Calculated properties

We ran SOGGA on Ba3Mg2As4 (C2/m) (at 3 GPa) and found that its volume is 27 Å³/atom.

When ZnHgS2 (Pmn21) is calculated with DFT-r2SCAN, the volume is 23 Å³/atom.

When In2AlN3 (P-3m1) is calculated with CHGNet 0.3.0 (machine-learned potential), the volume is 11 Å³/atom.

When Ca4Ga5As (Cm) is calculated with DFT-r2SCAN, the volume is 23 Å³/atom.

When Ca6ZrO8 (Fm-3m) is calculated with DFT-r2SCAN, the volume is 14 Å³/atom.

When YZrB4 (P6/mmm) is calculated with DFT-r2SCAN, the volume is 11 Å³/atom.

When Re3Ge (Pm-3n) is calculated with DFT-HSE06, the volume is 15 Å³/atom.

When Mg4Pt3Au (R-3m) is calculated with DFT-r2SCAN, the volume is 16 Å³/atom.

We ran DFT-r2SCAN on VPd2 (Immm) and found that its volume is 14 Å³/atom. Measurements on it find a volume of 14.18 Å³/atom (diffraction).

We ran r2SCAN+rVV10 on Sn4Bi3 (R-3m) and found that its volume is 31 Å³/atom.

We ran DFT-r2SCAN on Co2Pt3 (P-3m1) and found that its volume is 14 Å³/atom.

We ran DFT (LDA) on YZrAs2 (R-3m) and found that its volume is 21 Å³/atom.

When InGa2NAs2 (Cm) is calculated with PET-OMat-S (machine-learned potential), the volume is 21 Å³/atom.

We ran DFT-r2SCAN on KSr2IrH8 (P-3m1) and found that its volume is 13 Å³/atom.

We ran DFT-r2SCAN on ordered MgAg2SiSe2.5S1.5 (P1) and found that its volume is 24 Å³/atom.

We ran PET-OMAD-S (machine-learned potential) on Zn2HgPI3 (Pm) and found that its volume is 32 Å³/atom.

When Mn7InN2 (P4/mmm) is calculated with DFT-r2SCAN, the volume is 13 Å³/atom.

When C6H16I4N2Pb (P2_1/c) is calculated with r2SCAN+rVV10, the volume is 15 Å³/atom. In the lab, it shows a volume of 15.28 Å³/atom (173 K, diffraction).

We ran DFT-r2SCAN on V3WMn4 (Pmmm) and found that its volume is 13 Å³/atom.

When La2RuIr3Si4 (P-4m2) is calculated with DFT-r2SCAN, the volume is 18 Å³/atom.

We ran r2SCAN+rVV10 on defect chalcopyrite cadmium aluminum selenide and found that its volume is 26 Å³/atom. When CdAl2Se4 (I-4) is measured, the volume is 25.20 Å³/atom (diffraction).

We ran r2SCAN+rVV10 on K2YGaCl6 (R3) and found that its volume is 30 Å³/atom.

We ran DFT-PBEsol on ordered LiBaP0.5As0.5 (P-6m2) and found that its volume is 26 Å³/atom.

When Mg4In2Ga5 (P2/m) is calculated with DFT-r2SCAN, the volume is 20 Å³/atom.

When eta-Ti3N2 (R-3m) (4.5 GPa) is calculated with PET-MAD-S 1.6 (machine-learned potential), the volume is 11 Å³/atom.

When wolframite indium niobate is calculated with r2SCAN+rVV10, the volume is 12 Å³/atom. As measured, it has a volume of 11.96 Å³/atom (diffraction).

We ran DFT-r2SCAN on double perovskite Gd2MgIrO6 and found that its volume is 12 Å³/atom.

When CeCr4Se8 (R-3m) is calculated with DFT-r2SCAN, the volume is 24 Å³/atom.

When Sr3Ca3Sn2O (P3m1) (1 + 1 superlattice) is calculated with DFT-r2SCAN, the volume is 29 Å³/atom.

When Rb2KSbCl6 (P21/c) is calculated with r2SCAN+rVV10, the volume is 32 Å³/atom.

When CuCdSnO4 (Imma) is calculated with r2SCAN+U, the volume is 13 Å³/atom.

We ran r2SCAN+rVV10 on K2AgBr3 (Pnma) and found that its volume is 31 Å³/atom.